Calculated properties

With r2SCAN+rVV10, we obtain for a PdBa2As2(100) slab (space group C2/m, monoclinic) (Ba termination above As) an average surface stress (f_xx + f_yy)/2 (positive in tension) of -1.1 N/m.
Calculations on NiCo3Ti4 (space group R-3m, rhombohedral) with r2SCAN meta-GGA yield a heat of formation of -0.38 eV per atom.
With r2SCAN meta-GGA, we obtain for the (101) surface of Nb2Cu (space group I4/mcm) (13.3 Å film) a calculated electronic band gap of 0.00 eV.
Calculations on SbF3 (space group Ama2) with HSE06+D3 yield an atomic volume of 16.2 Å^3/atom. As measured, it has a volume of 16.76 Å³/atom (diffraction).
With r2SCAN+D3(BJ), we obtain for Pt2TiS3Se3 (space group P3m1, trigonal) (constrained to the HfPt2S3Se3 lattice) a mean nearest-neighbor separation of 2.474 Å and a mean distance between the titanium site and the 6 closest atoms of 2.571 Å.
Calculations on AgLaCaSi3 (space group Fmmm, orthorhombic) with r2SCAN meta-GGA yield a relative increase in electrical resistivity with temperature at 300 K of 0.37 % per K, a 77 K resistivity of 9.4 micro-ohm cm, a 8 nm wire resistivity at 300 K along the best of three axes of 58 micro-ohm cm, a current-weighted electron mean free path at 300 K of 4.4 nm, a τ_Drude (300 K) of 8.5 fs and an electronic contribution to the thermal conductivity at 300 K (Wiedemann–Franz law) of 12 W/m·K.
Calculations on LaNiPd3In (space group R3m) with DFT (PBEsol) yield a bulk modulus of 134 GPa.
Calculations on a Mg atom occupying a Ga lattice site (Mg_Ga) in wurtzite gallium mononitride with DD-RSH-CAM yield a zero-phonon line (ZPL) for electron capture at q = 0 of 2.87 eV, a lattice reorganization energy λ (e⁻ capture, initial q = 0) of 0.58 eV, an average phonon energy ⟨ħω⟩ for electron trapping at a defect of charge 0 of 59 meV, a lower-bound Huang-Rhys factor for capture of an electron by the defect with charge 0 of 9.8, a classical NMP barrier (e⁻ capture, initial charge state 0) of 2.29 eV and a free-to-bound emission peak (radiative electron capture, initial q = 0) of 2.30 eV.
With r2SCAN meta-GGA, we obtain for La6FeCoSn2 (space group I4mm) (-1% uniaxial strain along [100]) an electronic density of states near the Fermi level (within about 0.2 eV) of 0.592 states/eV per atom.
With DFT (PBEsol), we obtain for GeN2 (space group Pa-3, cubic) (constrained to the SiN2 lattice) a frequency of the lowest Γ-point optical mode (negative values denote imaginary frequencies) of 243.4 cm-1.
With r2SCAN meta-GGA, we obtain for Ru (elemental ruthenium) (space group Fmm2, orthorhombic) a Drude plasma energy ħΩ_p of 7.85 eV, a root-mean-square Fermi velocity of 6.61 ×10⁵ m/s, an electrical resistivity times electron MFP of 5.55 ×10⁻¹⁶ Ω m², a min. plasma freq. of 5.39 eV, a largest principal plasma frequency of 9.03 eV and an electrical resistivity times electron mean free path (ρ·λ) for transport along the best axis of 4.08 ×10⁻¹⁶ Ω m². Experimentally, Ru (P63/mmc) has a product of resistivity and mean free path of 5.06 10⁻¹⁶ Ω m² (film, by Fuchs' model, Fuchs-Sondheimer fit of resistivity against thickness).
Calculations on FeGa2P3O12 (space group Cmcm, orthorhombic) with r2SCAN+U yield a theoretical density of 4.23 g/cm3 and a ΔE vs. competing phases of 22 meV/atom.